{"formula": "Y2RhSbO7", "sg": "Imma", "xc": "DFT-r2SCAN", "energy spacing of the two uppermost valence bands [eV]": 0.64}
{"formula": "Ga2H8KLi", "sg": "R-3", "xc": "DFT-r2SCAN", "electric field gradient Vzz at K [×10²¹ V/m²]": 0.94, "η of the EFG at K": 0.00, "magnitude of the K quadrupole coupling constant [MHz]": 1.37, "highest zero-field quadrupole resonance frequency of the K nuclei [MHz]": 0.686, "electric field gradient Vzz at Li [×10²¹ V/m²]": -0.011, "η of the EFG at Li": 0.00}
{"formula": "Au2Pt3", "sg": "R-3m", "case": "under +4.5% shear between [11-20] and [0001]", "xc": "EAM (force field)", "minimum optical phonon frequency ω_min at the Γ point (imaginary modes negative) [1/cm]": 32.33}
{"formula": "m-zirconia", "case": "Cu at an interstitial site (Cu_i), growth conditions giving the lowest defect formation energy", "xc": "r²SCAN with HSE06 band edges", "remark": "further charges may be stable", "E_form at the VBM (q = +3) [eV]": -3.95, "E_form at the VBM (q = +2) [eV]": -2.84, "E_form at the VBM (q = +1) [eV]": -0.47, "E_form at the VBM (q = 0) [eV]": 4.14, "E_form at the VBM (q = -1) [eV]": 8.53}
{"formula": "Sb substituting for Ge at the interface between GaAs and the Ge(001) substrate", "case": "at a coverage of 1.55 × 10¹⁴ atoms cm⁻²", "xc": "DFT-r2SCAN", "energy difference ΔE for Ge-site substitution in bulk-like Ge, measured from the main interface site [eV]": 0.09, "substitutional impurity energy in the seventh atomic plane of germanium, referenced to the principal interface site [eV]": 0.09, "energy for Ge-site substitution in the third atomic layer of Ge with respect to the main interfacial site [eV]": 0.04, "substitutional impurity energy in the second atomic plane of germanium, referenced to the principal interface site [eV]": 0.00, "substitutional impurity energy in the first atomic plane of germanium, referenced to the principal interfacial site [eV]": 0.21}
{"formula": "B2MgRu5Y2", "sg": "P4/mbm", "xc": "DFT-r2SCAN", "electric field gradient Vzz at Y [×10²¹ V/m²]": 10.4, "η of the EFG at Y": 0.38, "electric field gradient Vzz at Mg [×10²¹ V/m²]": -0.46, "η of the EFG at Mg": 0.00, "magnitude of the Mg quadrupole coupling constant [MHz]": 2.22, "highest zero-field quadrupole resonance frequency of the Mg nuclei [MHz]": 0.665}
{"formula": "Y4ZnSi3", "sg": "Pmm2", "xc": "DFT-r2SCAN", "worst-axis ρ0λ [×10⁻¹⁶ Ω m²]": 68.2, "transport spin polarization Pt [%]": 54}
{"formula": "beryllium aluminate (BeAl2O4)", "sg": "Pnma", "xc": "r²SCAN+rVV10", "atomic volume [Å3/atom]": 8.1, "lab value": "volume = 8.14 Å³/atom (diffraction)"}
{"formula": "Ga4Pd8Sr", "sg": "I4/mmm", "xc": "DFT-r2SCAN", "reflectivity for light of wavelength 450 nm [%]": 54, "reflectivity for light of wavelength 550 nm [%]": 55, "reflectivity for light of wavelength 633 nm [%]": 57, "reflectivity for light of wavelength 650 nm [%]": 58}
{"formula": "La5Rh3In2", "sg": "I213", "xc": "DFT-r2SCAN", "orbital-resolved DOS at EF for La 5d (eV⁻¹ per La atom)": 1.12, "orbital-resolved DOS at EF for La 4f (eV⁻¹ per La atom)": 0.12, "orbital-resolved DOS at EF for Rh 4d (eV⁻¹ per Rh atom)": 0.40, "orbital-resolved DOS at EF for In 5s (eV⁻¹ per In atom)": 0.038, "orbital-resolved DOS at EF for In 5p (eV⁻¹ per In atom)": 0.84}
{"formula": "N4Na2O8Pd", "sg": "Pna2_1", "xc": "DFT-r2SCAN", "electron density-of-states effective mass [m₀]": 5.4, "effective density of states for electrons at T = 300 K [per cm³]": 3.1e+20, "energy difference between the first and second conduction bands [eV]": 0.00, "mh* [m₀]": 16, "hole DOS mass mdh [m₀]": 15, "effective DOS Nv (T = 300 K) [per cm³]": 1.5e+21}
{"formula": "AsAu6Cu5", "sg": "Immm", "xc": "DFT-r2SCAN", "worst-axis ρ0λ [×10⁻¹⁶ Ω m²]": 19.5}
{"formula": "Bi2Pd8Sb", "sg": "C2/m", "xc": "DFT-r2SCAN", "real part of the dielectric constant at a wavelength of 633 nm": -6.8, "imaginary dielectric function ε2(633 nm)": 19}
{"formula": "Cl6CsLiNp", "sg": "P-31c", "xc": "r²SCAN+U", "electric field gradient Vzz at Cs [×10²¹ V/m²]": -5.80, "η of the EFG at Cs": 0.00, "magnitude of the Cs quadrupole coupling constant [MHz]": 0.481, "highest zero-field quadrupole resonance frequency of the Cs nuclei [MHz]": 0.103, "electric field gradient Vzz at Li [×10²¹ V/m²]": -0.009, "η of the EFG at Li": 0.00}
{"formula": "Au2MgNiO6", "sg": "C2/c", "xc": "r²SCAN+U", "electric field gradient Vzz at Mg [×10²¹ V/m²]": -1.58, "η of the EFG at Mg": 0.05, "magnitude of the Mg quadrupole coupling constant [MHz]": 7.61, "highest zero-field quadrupole resonance frequency of the Mg nuclei [MHz]": 2.28, "electric field gradient Vzz at Ni [×10²¹ V/m²]": -1.72, "η of the EFG at Ni": 0.46}
{"formula": "BiNSe2Th", "sg": "P4/nmm", "xc": "r²SCAN+rVV10", "mean Bi Bader volume [Å^3]": 24.5, "mean Th Bader volume [Å^3]": 20.5, "mean N Bader volume [Å^3]": 13.3, "mean Se Bader volume [Å^3]": 32.8}
{"formula": "AlNO2Zn2", "sg": "Cmc2_1", "xc": "DFT-r2SCAN", "atomic volume [Å3/atom]": 11.2}
{"formula": "Bi2HfNi4Sb2Zr2", "sg": "I-42m", "case": "at a temperature of 300 K", "xc": "DFT-r2SCAN", "lattice thermal conductivity κL in the a direction [W m-1 K-1]": 6.8, "b-axis lattice thermal conductivity [W m-1 K-1]": 6.8, "phonon thermal conductivity parallel to c [W m-1 K-1]": 6.7}
{"formula": "HfRh4Sc2Y", "sg": "R-3m", "xc": "DFT-r2SCAN", "imaginary part of the dielectric constant due to interband transitions at 0.5 eV": 59, "imaginary part of the dielectric constant due to interband transitions at 0.75 eV": 33, "imaginary part of the dielectric constant due to interband transitions at 1 eV": 24, "imaginary part of the dielectric constant due to interband transitions at 1.25 eV": 17, "imaginary part of the dielectric constant due to interband transitions at 1.5 eV": 13, "imaginary part of the dielectric constant due to interband transitions at 2 eV": 11}
{"formula": "Ag2BiSbSr", "sg": "P4/nmm", "xc": "r²SCAN+rVV10", "atomic volume [Å3/atom]": 26.8}
{"formula": "film of cubic CaTe (100) on tetragonal Ca4Sb2O (001)", "xc": "r²SCAN+rVV10 with HSE06 band edges", "VBM of CaTe relative to Ca4Sb2O [eV]": -0.481, "CBM of CaTe relative to Ca4Sb2O [eV]": 0.179}
{"formula": "Ru (0001)/Sc2Si2O7 (111)", "xc": "r²SCAN+rVV10", "separation between the metal and substrate slabs [Å]": 2.05}
{"formula": "Ga2Mg3Sr", "sg": "P6/mmm", "xc": "DFT-r2SCAN", "ratio of the second-largest to the largest principal plasma energy": 0.85, "solar absorptance of a flat surface [%]": 29, "localised surface plasmon Q factor (−ε1/ε2) for 1064 nm light": 0.60, "reflectance at 1064 nm [%]": 75, "polarised reflectance contrast ΔR at 1064 nm [points]": 6}
{"formula": "Au4GeIn2", "sg": "P-1", "xc": "DFT-r2SCAN", "D(EF) [per eV per atom]": 0.34}
{"formula": "CdKNaS4Sn", "sg": "I-4", "case": "under +1.5% shear between [100] and [001]", "xc": "DFT-PBEsol", "effective mass of electrons [m₀]": 0.28}
{"formula": "CsCe2CuSeS3", "sg": "Cmcm", "xc": "DFT-HSE06", "calculated Eg^dir [eV]": 2.11}
{"formula": "C2/m TaSb2(10-1) on R-3m YOF(0001)", "xc": "r²SCAN+rVV10", "remark": "this method failed a lab check: work of separation", "separation work [J m-2]": 0.25}
{"formula": "T′-samarium cuprate", "xc": "DFT-r2SCAN", "B/G": 2.23, "P-wave velocity VP [km/s]": 5.68, "vt [km/s]": 3.01, "mean acoustic wave velocity [km/s]": 3.36, "Debye temperature TD [K]": 425, "minimum lattice thermal conductivity [W m-1 K-1]": 1.2}
{"formula": "Ra2ZrSe4", "sg": "I4/mmm", "xc": "r²SCAN+rVV10", "energy above hull (E_hull) [meV/atom]": 0.0, "E_coh per atom [eV per atom]": 4.90, "crystallographic density Dx [g/cm^3]": 6.29, "formation energy E_f calculated with spin–orbit coupling (SOC) [eV per atom]": -2.016}
{"formula": "AgCdCl5Na2", "sg": "Cmc2_1", "xc": "DFT-HSE06", "calculated band gap Eg [eV]": 4.03}
{"formula": "Pb5ZrTi4O15", "sg": "Cmm2", "case": "(130) surface, ending in PbO over O, from the bulk band edges", "xc": "DFT-HSE06", "surface ionization potential (IP) [eV]": 5.90}
{"formula": "junction between BaTiO3 and SrZrO3, strained to Y0.5Bi0.5Al0.25Lu0.75O3 (001)", "xc": "a dielectric-dependent hybrid with spin–orbit coupling", "remark": "this method failed a lab check: barrier for electrons", "CBM of SrZrO3 relative to BaTiO3 [eV]": 1.838}